Simulation summary

* GaLaRu (P4/nmm): DFT-r2SCAN density of states within about 0.2 eV of the Fermi level 0.378 states/eV per atom, shear modulus (Hill average) 26.99 GPa, Young's modulus (Hill average) 70.79 GPa, elastic constant C11 155.5 GPa, elastic constant C12 64.78 GPa, elastic constant C13 26.01 GPa
* S3Ti (P21/m): vdW-DF-cx density 3.32 g/cm³, energy above competing phases -53 meV/atom; vs experimental value: density = 3.25 g/cm³ (x-ray)
* Ba3Hf2O9Sn (Immm): DFT-r2SCAN density 7.93 g/cm³, energy above competing phases 0 meV/atom, cohesive energy 6.45 eV/atom
* TmPt2Si2 (I4/mmm): DFT-r2SCAN density 12.16 g/cm³, energy above competing phases 63 meV/atom, states at Fermi level 0.53 per eV per atom
* ZrTi3N4 (Pm-3m): DFT-PBE volume 10.3 Å³/atom
* Ti2AlC MAX phase (P63/mmc), -1% biaxial strain in the (0001) plane: DFT-PBEsol phonon-limited resistivity at 300 K 11.1 μΩ cm; vs experimental value: unstrained Ti2AlC (P63/mmc): resistivity = 36 μΩ cm (295 K)
* BeCSi (Cmcm): DFT-r2SCAN volume 10.0 Å³/atom
* AlP2Sc (P3m1): DFT-PBEsol calculated smallest direct gap 1.719 eV
* F4PmRb (P4/mmm): DFT-r2SCAN density 4.92 g/cm³, energy above competing phases 34 meV/atom
* IK2ORb (P4/mmm): DFT-r2SCAN net moment 0.00 μB/atom
* MoNTa (P4/nmm): DFT-r2SCAN density of states within about 0.2 eV of the Fermi level 0.245 states/eV per atom
* c-BN: r²SCANh net moment 0.00 μB/atom
* AsMn2NaTe (P3m1): r²SCAN+rVV10 largest atomic moment 4.18 μB, magnetisation 0.00 T, lead of parallel spins over the best other order -269.2 meV per magnetic atom
* pyrite-type MnSe2: DFT-r2SCAN density 5.38 g/cm³, energy above competing phases 46 meV/atom, cohesive energy 3.39 eV/atom
* SeZn, at 1 GPa: DFT-PBEsol (remark: without LO-TO splitting) top optical phonon 215 cm-1; vs experimental value: SeZn (zincblende, F-43m) at ambient pressure: highest zone-centre phonon = 207 cm⁻¹ (Raman scattering)
* WO2Br2 (Pmma), -1% uniaxial strain along [100]: rev-vdW-DF2 hole mass (harmonic mean over directions) 1.133 m_e, energy relative to the unstrained cell 1.626 meV/atom, uniaxial stress, positive in tension -1.958 GPa
* CaPdIn (Pnma): DFT-r2SCAN lowest plasma frequency of any direction 3.67 eV, highest plasma frequency of any direction 5.16 eV, root-mean-square Fermi velocity 6.05 10⁵ m/s, resistivity times mean free path 17.0 10⁻¹⁶ Ω m², resistivity times mean free path, along the best axis 11.7 10⁻¹⁶ Ω m², resistivity times mean free path, along the worst axis 24.8 10⁻¹⁶ Ω m²
* CdO7S2 (P21): DFT-r2SCAN bulk modulus 21 GPa
* CoGeRuZn (F-43m): DFT-PBEsol energy of formation -0.18 eV/atom
* SmB2C2 (P4/mbm): PBEsol, quasi-harmonic to first order mean linear thermal expansion at 300 K by PBEsol 5.9 10⁻⁶/K, mean linear thermal expansion from 300 to 1000 K by PBEsol 7.3 10⁻⁶/K, mean Grüneisen parameter at 300 K by PBEsol 1.22
* CN3Sb (R-3c): PBE0 volume 9.5 Å³/atom
* N2ScTi (P4/mmm), 1 + 1 superlattice: DFT-PBE density of states within about 0.4 eV of the Fermi level 0.296 states/eV per atom
* F6NaSb (Fm-3m): DFT-PBEsol bulk modulus 23 GPa
* CdTe, doped with 10^17 cm⁻³ Sb and 10^17.5 cm⁻³ S, grown at 900 °C with anion share 0.5: VASP (PBEsol) log10 of the holes per cm³ 17.46, log10 of the compensating charge per cm³ 15.07, supersaturation -0.467 eV